Simulation summary

formula  space group  case  theory  remark  result  experiment
YTaPd6  P4/mmm  -  r²SCAN  -  unscreened free-carrier plasma energy ħω_p 2.22 eV; minimum unscreened plasma energy over polarizations 2.03 eV; lowest plasmon frequency 9.23 eV; solar absorptance at zero transmittance 44 %; luminous transmittance T_lum for a 10 nm thin film 10 %; hyperbolic window width 0.00 eV  -
RbNaCa2P2  P4mm  -  PBEsol  doubtful  me* 0.28 m_0  -
Sr4Ag2N  I4/mmm  -  r²SCAN  -  electric field gradient (EFG) Vzz at silver nuclei 3.01 ×10²¹ V/m²; EFG asymmetry parameter η at the Ag site 0.00; electric field gradient (EFG) Vzz at nitrogen nuclei 1.17 ×10²¹ V/m²; EFG asymmetry parameter η at the N site 0.00; unsigned quadrupole coupling constant (QCC) of N 0.581 MHz; highest-frequency N NQR line 0.435 MHz  -
Al3Te4  C2/m  -  PBEsol  -  near-Fermi-level density of states (DOS, window half-width ≈ 0.2 eV) 0.229 states/eV per atom  -
Sr3H5At  Cmcm  -  r²SCAN  -  distance to the convex hull 23 meV atom⁻¹; mass density 4.74 g/cm^3; formation energy per atom including spin-orbit coupling -0.802 eV atom⁻¹  -
CsRb2Ag3Sb2  R-3m  -  r2SCAN+rVV10  -  distance to the convex hull 0.0 meV atom⁻¹; energy of cohesion 2.61 eV atom⁻¹; mass density 5.38 g/cm^3; formation energy per atom including spin-orbit coupling -0.415 eV atom⁻¹  -
Ag3SbO4  P4122  -  r²SCAN  -  powder SHG coefficient 0.00 pm/V; max. d_SHG (all polarizations parallel) 0.00 pm/V  -
Bi1.8La0.2Sn2O7  Fd-3m  random alloy  r²SCAN  The cell didn't keep the structure that is given, since the atoms of one kind of site moved 0.35 Å together, so its values are those of a distorted form  ⟨La–O⟩ bond length 2.56 Å; ⟨Bi–O⟩ bond length 2.59 Å  -
VMo2S4  P-1  -  PBEsol  -  cell parameter a 3.140 Å; b-axis length 5.949 Å; lattice parameter c 6.487 Å  -
SrCaMgAsP  Cmc21  -  r2SCAN+rVV10  -  r.m.s. amplitude of vibration of phosphorus parallel to the a axis at 298 K 0.086 Å; root-mean-square displacement of phosphorus atoms along b at 298 K 0.090 Å; root-mean-square displacement of phosphorus along the c axis at 298 K 0.086 Å  -
Zr3Ir  Pm-3n  lattice fixed to that of Nb3Ir  SOGGA  -  calculated energy band gap 0.0 eV  unstrained Zr3Ir (I-42m): band gap = 0 eV (a metal, no gap)
BaCa4Te3Se2  Cm  -1.2% biaxial strain in the (010) plane  HSE06  -  cell volume per atom 32 Å³/atom  -
C2H8Li2N8O8  C2/c  -  r2SCAN+rVV10  -  elastic tensor component C46 -5.3 GPa  -
Sc2Ta4Sn3C3  C2/c  -  r²SCAN  -  number of electrons in occupied 5p states per Sn atom 2.8; occupied Sn 5p band center relative to the Fermi level -3.78 eV; number of electrons in occupied 2p states per C atom 3.3; occupied C 2p band center relative to the Fermi level -4.49 eV  -
Y3Ru2In  P4/mmm  -  BEEF-vdW  -  second-order elastic constant C33 92.74 GPa; second-order elastic constant C44 40.39 GPa; Poisson's ratio (Voigt–Reuss–Hill average) 0.306; longitudinal sound velocity vl (polycrystalline) 4.256 km/s; vt (polycrystal) 2.252 km/s; elastic Debye temperature θD 266.0 K  -
La2Cu4AgSn3  P-4m2  -  r²SCAN  -  R(450 nm) 47 %; R(550 nm) 50 %; R(633 nm) 51 %; R(650 nm) 51 %  -
NaAgHfCl6  P-31c  -  r2SCAN+rVV10  -  cell volume per atom 25 Å³/atom  -
Ca2MnPt4Ga3  P-4m2  -  r²SCAN  -  number of electrons in occupied 4p states per Ga atom 2.5; occupied Ga 4p band center relative to the Fermi level -3.50 eV  -
LiScSeTe  P3m1  -  PBEsol  -  lowest zone-center optical phonon frequency (negative if imaginary) 91.30 1/cm; average ε∞ 8.413; isotropic average of the lattice thermal conductivity tensor at 300 K 5.087 W/m-K; κL perpendicular to c at 300 K 6.653 W/m-K; lattice thermal conductivity κL along c at 300 K 1.954 W/m-K; isotropic average of the lattice thermal conductivity tensor at 300 K in the absence of isotopic disorder 5.165 W/m-K  -
C10H14B2Cl4MnN2O4  P-1  -  r2SCAN+rVV10  -  phonon cutoff frequency 3462 1/cm; arithmetic mean of the phonon frequencies 1031 1/cm; equivalent Debye temperature for the first phonon frequency moment 1978 K; largest phonon band gap 1514 1/cm; phonon zero-point energy EZP 191.8 meV atom⁻¹; constant-volume specific heat (Cv, 298 K) 0.902 J g⁻¹ K⁻¹  -
BaB2ZrO6  R-3  -  r2SCANh  -  cell volume per atom 13 Å³/atom  BaB2ZrO6 (R3c): volume = 13.07 Å³/atom (diffraction)
Ca3Zn3Ga8  Immm  -  r²SCAN  -  DOS at the Fermi level 0.26 per eV per atom  -
MgLa4Zn  P4/mmm  -  PBEsol  without LO-TO splitting  highest-frequency Γ mode without LO–TO splitting 206 1/cm  -
Zn5CdS2Se4  P1  -  PBEsol  -  lowest zone-center optical phonon frequency (negative if imaginary) 50.63 1/cm  -
Sr2NdCu2NbO8  I4/mcm  -  r²SCAN  -  antiferromagnetic ordering temperature in the absence of 4f moments 238 K; magnetic ordering temperature in the mean-field approximation with 4f moments omitted 399 K; Curie-Weiss temperature ΘCW (4f moments not included) -308 K  -
LiAgF6  R-3  -  r²SCAN  -  cell volume per atom 12 Å³/atom  -
Mg6CdZnO8  P4/mmm  Al(Zn) defect, optimal growth conditions for forming the defect  r2SCAN with HSE06 band edges  further charges may be stable  formation energy at the VBM for charge state +1 -1.33 eV; formation energy at the VBM for charge state 0 1.61 eV  -
AgCoScCl6  P-31c  -  r2SCAN+U  -  cell volume per atom 23 Å³/atom  -
Cd5Te4S  R3m  -  r2SCAN+rVV10  -  rigidity modulus 14 GPa; E 37 GPa  -
h-BN  P63/mmc  B on N's site  r2SCAN+rVV10 with HSE06 band edges  -  zero-phonon energy for hole capture at a centre of charge -1 3.27 eV  -
Na4Ga3Ge3O12Cl  P-43n  -  r²SCAN  -  number of electrons in occupied 4p states per Ge atom 1.0; VBM-referenced center of mass of the occupied Ge 4p partial DOS -3.21 eV; number of electrons in occupied 2p states per O atom 5.1; VBM-referenced center of mass of the occupied O 2p partial DOS -1.52 eV; number of electrons in occupied 3p states per Cl atom 5.8; VBM-referenced center of mass of the occupied Cl 3p partial DOS -0.36 eV  -
Gd3CuO6  P-1  -  r2SCAN and HSE06  -  frequency of the strongest IR mode 315 1/cm; maximum IR mode intensity 1472 km/mol; ΣI_IR 7342 km/mol; highest infrared-active longitudinal optical mode frequency 677 1/cm  -